Calculated properties

formula	space group	case	method	remark	theoretical band-gap energy [eV]	observed
C2H3AgClN	P2_1/m, monoclinic	at 4.5 GPa	GW (G₀W₀@r2SCAN)	-	5.06	-
BaSrF2	R-3m, rhombohedral	under biaxial strain of +3% in the (0001) plane, other dimensions fixed	BLYP	-	0.00	-
RbSiSe3	P-1, triclinic	-	HSE06 hybrid DFT	-	2.36	-
Hf2WRu	P4/mmm, tetragonal	-	HISS	-	0.00	-
EuIrAgH6	F-43m, cubic	-	HSE06 hybrid DFT	-	1.73	-
C10H6Cl2N2O4	P-1, triclinic	-	r2SCAN meta-GGA	-	1.52	-
Ti4InO2S	P-6m2, hexagonal	-	DFT-LDA	-	0.00	-
N	Immm, orthorhombic	at 3 GPa	DD-r2SCANH	-	12.98	N2 (Pa-3): optical gap = 8.5 eV (film, 6 K, VUV absorption)
V2CrS4Se2	P3m1, trigonal	-	DFT-LDA	-	0.00	-
AsSbSeTe2	C2, monoclinic	at 4 GPa	TPSS	-	0.00	-
TlKCdO2	I4mm	-	HSE03	-	1.70	-
Zr3TaPt4Pd8	I4/mmm, tetragonal	-	HSE06 hybrid DFT	-	0.00	-
GdY(PO4)2	I-4m2, tetragonal	-	r2SCAN meta-GGA	-	5.19	-
SrLaAgSe3	Cmcm	-	r2SCAN+D3(BJ)	-	1.95	-
Mg2Hf	I4/mmm	-	r2SCAN meta-GGA	-	0.00	-
MoPd12In3	P4/mmm, tetragonal	-	r2SCAN meta-GGA	-	0.00	-
Sn3Pb4Si3	Imm2, orthorhombic	-	GGA-PBEsol	-	0.00	-
Na2Tl3Br5	C2/m, monoclinic	-	HSE12s	-	3.26	-
MgZr6Fe2	Immm, orthorhombic	-	r2SCAN meta-GGA	-	0.00	-
Ca2MgSe3	P-3m1, trigonal	constrained to the Ca2MgS3 lattice	DFT-LDA	-	1.74	-
Nb3Mo3N4	P4mm, tetragonal	-	AM05	-	0.00	-
beta-TeO3	-	-	r2SCAN meta-GGA	doubtful: two programs disagree under PBEsol	1.94	band gap = 3.25 eV (VF3-type rhombohedral (phase I, beta-TeO3), powder)
KNaHfCl6	P-31c, trigonal	-	HSE06 hybrid DFT	-	5.77	-
NaAg2AsO4	I-42m, tetragonal	-	HSE06 hybrid DFT	-	2.24	-